[SevenNet-0 (machine-learned potential)] WPbO3 (space group Cmmm, no. 65): volume per atom = 14 Å³ per atom
[DFT-PBEsol] VNbLi2S4 (space group P-6m2, no. 187): volume per atom = 15 Å³ per atom
[r2SCAN+rVV10] SnCaTeSe (space group P4/mmm, no. 123): volume per atom = 29 Å³ per atom
[DFT-r2SCAN] Ru6Bi8Sr7O42 (space group P3, no. 143): volume per atom = 15 Å³ per atom
[DFT-PBEsol] Cd2Li2Na2Se3S (space group C2, no. 5): volume per atom = 23 Å³ per atom
[DFT-r2SCAN] Nd3Co2B2N3 (space group I4/mmm): volume per atom = 13 Å³ per atom
[DFT-PBEsol] Mo4W3 (space group Fmm2, no. 42): volume per atom = 16 Å³ per atom
[r2SCAN+rVV10] SrGeS3 (space group P2_1/c, no. 14): volume per atom = 25 Å³ per atom
[DFT-r2SCAN] GaFe5Ge2 (space group P2/c, no. 13): volume per atom = 13 Å³ per atom
[PET-OMat-S (machine-learned potential)] Pt3Fe (space group Cmcm, no. 63) (remark: not the ground state): volume per atom = 15 Å³ per atom; vs expt.: Pt3Fe (Pm-3m): volume = 14.42 Å³/atom (diffraction)
[LAK] AuNbF6 (space group Fm-3m): volume per atom = 21 Å³ per atom
[DFT-r2SCAN] EuLi2K5F10 (space group Pnma, no. 62): volume per atom = 15 Å³ per atom; vs expt.: volume = 15.18 Å³/atom (295 K, diffraction)